First-principles data

* CsKHg2Sb2 (space group P-3m1): r2SCAN+rVV10 electric field gradient (EFG) Vzz at cesium nuclei -4.53 ×10²¹ V/m², ηQ(Cs) 0.00, magnitude of CQ(Cs) 0.376 MHz, highest ν_NQR(Cs) 0.081 MHz, electric field gradient (EFG) Vzz at potassium nuclei -0.04 ×10²¹ V/m², ηQ(K) 0.00
* TlBiSnCl6 (space group P42nm): r2SCAN+rVV10 number of 5s electrons per tin atom in filled states 1.9, occupied Sn 5s band center relative to the valence band maximum -4.82 eV, number of 5p electrons per tin atom in filled states 1.3, number of 3p electrons per chlorine atom in filled states 5.4, occupied Cl 3p band center relative to the valence band maximum -2.72 eV
* P63/mmc InSe(0001) on I4/mcm TlInSe2(100): r2SCAN+rVV10 separation work 0.216 J m⁻², shortest interatomic distance across the interface 3.54 Å, interface dipole potential -0.0580 eV
* (0 1 0) Rh3B surface (space group #62): DFT (r2SCAN) electron work function 4.26 eV
* Ge3S4Se2 (space group C2/m): rev-vdW-DF2 enthalpy of formation -0.25 eV/atom
* HfSiO4 (space group I41/amd), holes: r2SCAN with spin–orbit coupling S at carrier concentration 1e+18 cm⁻³ and T = 900 K 819 uV/K, S at carrier concentration 1e+19 cm⁻³ and T = 900 K 621 uV/K, S at carrier concentration 1e+20 cm⁻³ and T = 900 K 424 uV/K, S at carrier concentration 1e+21 cm⁻³ and T = 900 K 239 uV/K
* SrMg2Ga2N4 (space group #83): DFT (r2SCAN) shear modulus G 70 GPa, Young modulus 179 GPa
* In5Sn4Bi2 (space group #12): DFT (r2SCAN) real relative permittivity (n² − k²) at 633 nm -38, imaginary part of the dielectric constant at a wavelength of 633 nm 19
* Hf2ZrAlN (space group #63): DFT (r2SCAN) interband ε2 at 3 eV 12, interband ε2 at 5 eV 7.0
* YCu3S3 (space group #162): r2SCAN with spin–orbit coupling intrinsic S at T = 900 K (DOS scattering model) 499 uV/K
* SrCu2O4 (space group #88), point defect F(O), in equilibrium with the phases into which the crystal would decompose: r2SCAN with HSE06 band edges formation energy ΔEf with the Fermi level at the center of the bandgap 0.78 eV
* ZnHgSe2 (space group P3m1), on the lattice of CdHgSe2: SevenNet-l3i5 (machine-learned potential) lowest ω_opt(Γ) (< 0 if imaginary) 25.49 cm^-1
* Pa(SO4)3 (space group #176): DFT (r2SCAN) atomic volume 13.4 Å³ per atom
* GeCdSn2SbAs3 (space group #8): DFT (r2SCAN) enthalpy of formation 0.01 eV/atom
* TiAgZnAl (space group #47): BLYP electronic DOS in a window of about ±0.2 eV centered on the Fermi energy 0.756 states/eV per atom, Fermi velocity averaged over the Fermi surface 3.533 10⁵ m/s
* NaIrSe2 (space group #160): DFT (PBEsol) lowest ω_opt(Γ) (< 0 if imaginary) 100.6 cm^-1
* Y2Fe2In (space group #65): DFT (r2SCAN) normalized volume derivative of the magnetic moment, (V/M)(dM/dV) 0.66, K 68.1 GPa
* PuHIBr (space group #160): r2SCAN+rVV10 electron DOS effective mass 12 m0, effective conduction band density of states (300 K) 1e+21 cm⁻³, gap to the next-higher conduction band in the same spin channel 0.12 eV, mh* (DOS) 28 m0, effective density of states in the valence band at room temperature 3.6e+21 cm⁻³, splitting between the top valence band and the next same-spin band 0.29 eV
* MoTe2 (molybdenum ditelluride) (space group #187), point defect Nb(Mo), site 2h at 1/3 2/3 0.32: r2SCAN+rVV10 with HSE06 band edges unpaired electron count at charge 0 1, unpaired electron count at charge -1 0.00
* KNiAs (space group #12): r2SCAN+rVV10 magnitude of CQ(Ni) 15.0 MHz, highest ν_NQR(Ni) 7.67 MHz, electric field gradient (EFG) Vzz at arsenic nuclei 10.6 ×10²¹ V/m², ηQ(As) 0.90, magnitude of CQ(As) 79.9 MHz, highest ν_NQR(As) 45.0 MHz
* YAuAl2 (space group #63): DFT (r2SCAN) electric field gradient (EFG) Vzz at yttrium nuclei 4.25 ×10²¹ V/m², ηQ(Y) 0.87, electric field gradient (EFG) Vzz at aluminum nuclei 0.94 ×10²¹ V/m², ηQ(Al) 0.25, magnitude of CQ(Al) 3.34 MHz, highest ν_NQR(Al) 0.989 MHz
* CdHg5S2Se4 (space group #1): Stillinger-Weber (force field) (remark: without LO-TO splitting) top zone-centre optical mode 344 cm^-1
* β-HfMo2O8 (space group C2/c): hybrid DFT (HSE06) lattice parameter along the a axis 11.33 Å, unit-cell parameter b 8.012 Å, unit-cell parameter c 7.453 Å, crystallographic density Dx 5.785 g cm⁻³, average nearest-neighbor distance 1.816 Å, lattice angle β of the conventional cell 122.3 deg; vs lab value: a = 11.414, b = 7.91, c = 7.439 Å (powder X-ray diffraction, on the paper's own axes)
* Cs2Rb3Cl5 (space group #12): r2SCAN+rVV10 enthalpy of formation -2.25 eV/atom